Computed values

Formula & Symmetry & System & Functional & Remark & Result & experimental value \\
\hline
glassy 48.7Al$_{2}$O$_{3}$-28.3La$_{2}$O$_{3}$-23SiO$_{2}$ (mol%) & - & - & r²SCAN+rVV10 & a learned potential made the glass & mass density (ρ) 4.288 g/cc; elastic modulus (E) 96.333 GPa; ⟨CN_cation⟩ 5.154; mean bond length 2.094 Å; formation energy -3.394 eV per atom & - \\
tetragonal rubidium tetrachlorocadmate (Rb$_{2}$CdCl$_{4}$) & I4/mmm, tetragonal & Ag$_{\mathrm{Cd}}$ & r²SCAN+rVV10 with HSE06 band edges & - & zero-phonon line for electron capture in charge state 0 2.71 eV; d$_{FC}$ (electron capture, initial charge state 0) 0.90 eV; average vibrational quantum for electron capture by a centre of charge 0 28 meV; lower-bound estimate of the Huang–Rhys parameter S for electron trapping in charge state 0 32.3; classical barrier for nonradiative electron capture in the 0 charge state 0.91 eV; free-to-bound emission peak (radiative electron capture, initial q = 0) 1.81 eV & - \\
Mg6Sn2Ge & Immm & - & r2SCAN meta-GGA & - & shear modulus μ 39.4 GPa; elastic modulus (E) 93.2 GPa; Poisson's ratio ν 0.18; calculated density 3.46 g/cc; K 48.9 GPa; universal anisotropy index A^U 0.03 & - \\
tetragonal Y-Au-Bi compound YAuBi$_{2}$ & P4/mmm, tetragonal & Pb$_{\mathrm{Bi}}$, 1 in 16 & BEEF-vdW & doubtful: it includes the strain energy of another functional's geometry & substitutional energy 0.10 eV & - \\
F$\bar{4}$3m CdS(100)/F$\bar{4}$3m GaAs(100) heterojunction, lattice match 2 & - & - & r²SCAN+rVV10 with HSE06 band edges & - & VBM of CdS relative to GaAs -1.19 eV & - \\
monoclinic Fe-Ni-Pd compound FeNi$_{3}$Pd$_{2}$ & C2/m, monoclinic & - & r2SCAN meta-GGA & - & magnetization M 1.00 μB/atom & - \\
orthorhombic titanium digermanide (TiGe$_{2}$) & Cmcm, orthorhombic & (111) facet & DFT (PBEsol) & - & surface formation energy 1.28 J/m^2 & - \\
tetragonal Pb$_{3}$Sn$_{2}$SeTe$_{4}$ & I4mm, tetragonal & +1.2% uniaxial strain along [100] & r2SCAN meta-GGA & - & E$_{strain}$ 0.747 meV per atom; uniaxial stress (tension positive) 0.610 GPa & - \\
melt-quenched amorphous Fe$_{40}$Ni$_{40}$B$_{20}$ & - & - & r2SCAN meta-GGA & a learned potential made the glass & mass density (ρ) 7.83 g/cc & - \\
triclinic Mn(PO$_{4}$)F & P$\bar{1}$, triclinic & - & r²SCAN+U & without LO-TO splitting & highest Γ-point phonon frequency 1109 cm⁻¹ & - \\
Ba3Pd2Ga4 & P-6m2 & - & r2SCAN meta-GGA & - & resistivity–mean free path product along the worst axis 96.0 ×10⁻¹⁶ Ω m² & - \\
tetragonal ZnMn$_{4}$Se$_{2}$Te$_{3}$ & I$\bar{4}$m2, tetragonal & - & MACE-MPA-0 (machine-learned potential) & - & bulk modulus 42 GPa & - \\
tetragonal mercury cadmium zinc sulfide (Hg$_{2}$CdZnS$_{4}$) & I$\bar{4}$2m, tetragonal & Hg$_{\mathrm{Cd}}$ & HSE06 hybrid DFT & further charges may be stable & (2+/0) charge transition level above the VBM 0.04 eV; (2+/0) charge transition level below the CBM 1.33 eV & - \\
AuNSc₂Y & P4/mmm, tetragonal & - & r2SCAN meta-GGA & - & Re ε$_{r}$ at 633 nm wavelength 5.1; imaginary permittivity ε″ at 633 nm 13 & - \\
R$\bar{3}$m CdCN$_{2}$(01$\bar{1}$2) on a Pnma YAlO$_{3}$(001) substrate & - & - & r²SCAN+rVV10 & - & work of separation (WoS) 1.56 J/m^2; shortest distance across the interface 2.19 Å; interface dipole potential step ΔV -0.59 eV & - \\
rhombohedral lanthanum iridium oxide (La$_{6}$IrO$_{12}$) & R$\bar{3}$, rhombohedral & - & r2SCAN meta-GGA & - & average on-site IFC (La) 195 N/m; average on-site IFC (Ir) 626 N/m; average on-site IFC (O) 142 N/m & - \\
triclinic C$_{5}$H$_{4}$BaN$_{2}$O$_{5}$ & P$\bar{1}$, triclinic & - & r²SCAN+rVV10 & - & CBM effective mass 13.00 m_0 & - \\
orthorhombic BiFe$_{2}$CmO$_{6}$ & Pmc2$_{1}$, orthorhombic & - & r²SCAN+U & - & atomic volume 11.9 A^3/atom & - \\
BiSbSeTe2 & - & Sn substituting for Sb in a sheet, 1 in 7 & WC & - & valence band maximum below the vacuum level 4.79 eV & - \\
Ba4Hf3O10 & I4/mmm & (100) surface, ending in Ba4Hf3O10 over Ba4Hf3O10, from the bulk band edges & r2SCAN meta-GGA & - & valence band maximum below the vacuum level 4.71 eV & - \\
monoclinic Nb-Ni-Ru compound Nb$_{8}$NiRu$_{3}$ & C2/m, monoclinic & - & HSE06 hybrid DFT & doubtful: the cell and its end members may not have kept one structure & E$_{mix}$ (ref. Nb$_{2}$Ru and Nb$_{2}$Ni, both I4/mmm) 53.77 meV per atom & - \\
orthorhombic PbSi$_{5}$C$_{6}$ & C222, orthorhombic & - & DFT (PBEsol) & - & bulk modulus 198 GPa & - \\
F$\bar{4}$3m SiC(110)/F$\bar{4}$3m BP(110) heterojunction & - & - & r²SCAN+rVV10 & this method missed its lab check & CBM of SiC relative to BP -1.25 eV & - \\
monoclinic cesium rubidium iridium selenide (CsRb$_{2}$Ir$_{3}$Se$_{6}$) & Cm, monoclinic & on the lattice of CsRb2Ir3S6 & MACE-MPA-0 (machine-learned potential) & - & lowest zone-center optical phonon frequency (negative if imaginary) 66.01 cm⁻¹ & - \\
K2N2O5 & P1 & neutral O vacancy (site 5 of 5), 54-atom cell, from the pure elements & r2SCAN meta-GGA & - & E$_{f}$ 2.58 eV & - \\
zinc blende GeSi & F$\bar{4}$3m, cubic & - & HSE06 hybrid DFT & - & computed E$_{g}$ (direct) 2.55 eV; computed band-gap energy (incl. SOC) 1.03 eV & Si0.5Ge0.5 (alloy, amorphous): optical gap = 1.45 eV (film, hydrogenated a-Si,Ge:H, about 50 at.% Ge, glow discharge, Tauc plot) \\
orthorhombic Ti$_{2}$GeSi$_{3}$ & C222$_{1}$, orthorhombic & (130) facet & r2SCAN meta-GGA & - & surface formation energy 1.70 J/m^2 & - \\
Ba2MgBiAs & Cmc21 & - & r²SCAN+rVV10 and r²SCAN & - & frequency of the strongest IR mode 225 cm⁻¹; band strength A of the most intense IR absorption 275 km/mol; total infrared absorption intensity 1197 km/mol; maximum polar-mode LO frequency ω$_{LO}$ 245 cm⁻¹ & - \\
tetragonal thallium copper cadmium fluoride (Tl$_{2}$CuCdF$_{6}$) & I4/mmm, tetragonal & - & r2SCAN meta-GGA & - & energy above the ground-state hull 9 meV per atom; E$_{coh}$ 3.52 eV per atom; calculated density 7.47 g/cc; DFT+SOC formation energy -2.036 eV per atom & - \\
tetragonal strontium gallium gold nitride (Sr$_{2}$GaAuN) & P4/mmm, tetragonal & - & PET-OMat-S (machine-learned potential) & without LO-TO splitting & highest Γ-point phonon frequency 374 cm⁻¹ & - \\
monoclinic silver antimonate (AgSbO$_{3}$) & C2/m, monoclinic & - & DFT (PBEsol) & - & atomic volume 14.0 A^3/atom & AgSbO3 (Fd-3m): volume = 13.44 Å³/atom (298 K, diffraction) \\
hexagonal Hf-In-Pb compound Hf$_{6}$InPb & P$\bar{6}$m2, hexagonal & - & r2SCAN meta-GGA & - & bulk modulus 115 GPa & - \\